DFT results

According to DFT (PBEsol), Bi8Pt4Pd3Ni [P-3m1, #164] has a mean atomic volume of 22.0 Å^3/atom.
At the r2SCAN meta-GGA level, a random solid solution of Sc0.5Mn0.5CoSi [Pnma, #62] shows a mean atomic volume of 13.3 Å^3/atom.
At the r2SCAN+rVV10 level, KCsSiOS2 [P-1, #2] shows a mean atomic volume of 26.4 Å^3/atom.
At the r2SCAN+rVV10 level, Zn(NH3)2Se4 [P21] shows a mean atomic volume of 14.6 Å^3/atom.
At the HSE06 hybrid DFT level, titanium sesquioxide [C2/m, #12] (remark: doubtful: it relaxed to a cell whose proportions differ from the given one's by over 8%) shows a mean atomic volume of 10.7 Å^3/atom. In the lab, Ti2O3 (R-3c) shows a volume of 10.53 Å³/atom (diffraction).
According to r2SCAN meta-GGA, GaAuPd2O5 [Pm, #6] has a mean atomic volume of 12.8 Å^3/atom.
At the r2SCAN meta-GGA level, HfKCs2OF5 [I4mm, #107] shows a mean atomic volume of 19.9 Å^3/atom.
At the r2SCAN+D4 level, ThSi2N2 [P-3m1] shows a mean atomic volume of 16.6 Å^3/atom.
According to r2SCAN meta-GGA, Ir5RhTi2 [Amm2, #38] has a mean atomic volume of 14.3 Å^3/atom.
According to r2SCAN meta-GGA, Bi4Pd15Ca [P4/mmm, #123] has a mean atomic volume of 17.2 Å^3/atom.
At the r2SCAN meta-GGA level, SnPt6Ba2P [C2/m, #12] shows a mean atomic volume of 22.2 Å^3/atom.
At the r2SCAN meta-GGA level, VPtPdCu [F-43m] shows a mean atomic volume of 13.8 Å^3/atom.
According to r2SCAN+rVV10, CuGdCaTeSe2 [Cmcm, #63] has a mean atomic volume of 25.6 Å^3/atom.
According to r2SCAN meta-GGA, Al2Ni2Sc [P4/nmm, #129] has a mean atomic volume of 15.0 Å^3/atom.
According to r2SCAN+U, CaCu3Ni4O12 [Im-3] has a mean atomic volume of 9.2 Å^3/atom.
According to r2SCAN meta-GGA, Mo4WNb3 [P4/mmm, #123] has a mean atomic volume of 16.4 Å^3/atom.
According to r2SCAN meta-GGA, NbTiB [Cmcm, #63] has a mean atomic volume of 13.1 Å^3/atom.
According to DFT (PBEsol), BeKP [P-6m2, #187] has a mean atomic volume of 20.4 Å^3/atom.
At the r2SCAN+rVV10 level, PtKRbSe2 [Imm2, #44] shows a mean atomic volume of 27.6 Å^3/atom.
At the r2SCAN+rVV10 level, C12H8O3S [P-1] shows a mean atomic volume of 9.8 Å^3/atom. When it is measured, the volume is 10.34 Å³/atom (150 K, diffraction).
According to r2SCAN meta-GGA, NbVAu [P-1] has a mean atomic volume of 16.4 Å^3/atom.
According to r2SCAN meta-GGA, Ru4Ti3Hf [Im-3m, #229] has a mean atomic volume of 15.1 Å^3/atom.
At the r2SCAN+D3(BJ)-ATM level, Ga2Ca3O6 [I4/mmm, #139] shows a mean atomic volume of 12.1 Å^3/atom.
At the DFT (PBEsol) level, PtMo2Ti3 [Cmmm, #65] shows a mean atomic volume of 15.1 Å^3/atom.
At the HSE06 hybrid DFT level, InZn4Cu5 [P4/mmm, #123] (+0.8% [110] uniaxial strain) shows a mean atomic volume of 13.9 Å^3/atom.
At the r2SCAN meta-GGA level, In2Ti2O7 [C2/m] shows a mean atomic volume of 13.7 Å^3/atom.
At the rVV10 level, Ca4H2F2BrCl3 [Fmm2, #42] shows a mean atomic volume of 17.7 Å^3/atom.
At the r2SCAN meta-GGA level, B2 ZnAu [Pm-3m, #221] shows a mean atomic volume of 15.6 Å^3/atom. In the lab, it shows a volume of 16.23 Å³/atom (diffraction).
According to PET-OMat-S (machine-learned potential), Ta4Pd4AgAu3 [C2] has a mean atomic volume of 16.5 Å^3/atom.
According to SevenNet-0 (machine-learned potential), Cu5Sc [F-43m, #216] has a mean atomic volume of 13.5 Å^3/atom.
According to DFT (PBEsol), Cu2CdGeTe4 [I-42m] (-1.2% biaxial strain in the (001) plane) has a mean atomic volume of 27.6 Å^3/atom.
According to r2SCAN meta-GGA, TcK6F12 [P-1, #2] has a mean atomic volume of 18.7 Å^3/atom.